Computed values

crystal & space group & functional & remark & result & experimental value \\
\hline
MgCN2 & P63/mmc & HSE06 & - & theoretical direct gap E$_{g}$^dir 5.45 eV; density ρ 2.45 g/cm^3; E$_{compound}$ − E$_{competing}$ phases -266 meV/atom & - \\
RbAs & P2$_{1}$2$_{1}$2$_{1}$ & HSE06 & - & theoretical direct gap E$_{g}$^dir 1.29 eV & - \\
PbIn$_{6}$I$_{10}$ & P-31c & HSE06 & - & theoretical direct gap E$_{g}$^dir 1.57 eV & - \\
K$_{2}$NbO$_{3}$(OH) & P1 & r2SCAN & - & theoretical direct gap E$_{g}$^dir 2.86 eV & - \\
Ba$_{2}$CaSeO$_{6}$ & Fm-3m & HSE06 & - & theoretical direct gap E$_{g}$^dir 4.26 eV & - \\
K$_{2}$SiH$_{7}$ & R-3m & PBE & - & theoretical direct gap E$_{g}$^dir 2.57 eV & - \\
B$_{9}$O & Cmcm & HSE06 & - & theoretical direct gap E$_{g}$^dir 3.35 eV & - \\
SrSnS$_{3}$ & Pnma & HSE06 & - & theoretical direct gap E$_{g}$^dir 1.92 eV & - \\
KNa$_{2}$BP$_{2}$ & P2$_{1}$/c & HSE06 & - & theoretical direct gap E$_{g}$^dir 3.00 eV & - \\
CaGa$_{2}$S$_{4}$ & I-4 & HSE06 & - & theoretical direct gap E$_{g}$^dir 4.14 eV & CaGa2S4 (orthorhombic, Fddd): band gap 4.2 eV \\
Li4B3N3Se2 & R32 & r2SCAN & - & theoretical direct gap E$_{g}$^dir 3.71 eV & - \\
Li$_{2}$SnS$_{3}$ & C2/m & HSEsol & - & theoretical direct gap E$_{g}$^dir 2.56 eV; density ρ 3.59 g/cm^3; E$_{compound}$ − E$_{competing}$ phases -15 meV/atom & Li2SnS3 (monoclinic, C2/c): band gap 2.38 eV, density 3.507 g/cm³ (X-ray density) \\
KTl$_{2}$MoF$_{6}$ & Fm-3m & HSE06 & - & theoretical direct gap E$_{g}$^dir 2.25 eV & - \\
Pr$_{2}$Ti$_{2}$O$_{5}$S$_{2}$ & I4/mmm & HSE06 & 4f levels left out & theoretical direct gap E$_{g}$^dir 2.06 eV & - \\
smirnite (Bi$_{2}$O$_{2}$(TeO$_{3}$)) & - & HSE06 & - & theoretical direct gap E$_{g}$^dir 3.22 eV; theoretical E$_{g}$^SOC 3.14 eV & band gap 3.21 eV \\
BiScTe$_{3}$ & C2/m & HSE06 & - & theoretical direct gap E$_{g}$^dir 1.36 eV & - \\